DFT results

| crystal | symmetry | system | functional | electronic specific-heat coefficient γ [mJ/(mol K²)] | expt. |
|---|---|---|---|---|---|
| rock-salt NbC | Fm-3m | +1.8% shear strain between [110] and [001] | PBEsol+DMFT | 1.850 | NbC (Fm-3m): Sommerfeld coefficient = 3 mJ/(mol K²) (from the normal state's heat capacity, on a pressed powder) |
| Mg4Ta2Pd3Pt3 | P4/mmm | - | PBEsol+DMFT | 11.52 | - |
| RhCo4 | I4/mmm | - | PBEsol+DMFT | 61.90 | - |
| AuCoCaSiGe | P-4m2, no. 115 | 2 + 2 superlattice | PBEsol+DMFT | 23.305 | - |
| NiHf8Ge3 | P422, no. 89 | - | PBEsol+DMFT | 33.74 | - |
| L21 ZnNi2Ge | - | - | PBEsol+DMFT | 4.744 | - |
| V2CO | P63/mmc, no. 194 | - | PBEsol+DMFT | 6.372 | - |
| PtCo | P-1, no. 2 | - | PBEsol+DMFT | 35.56 | - |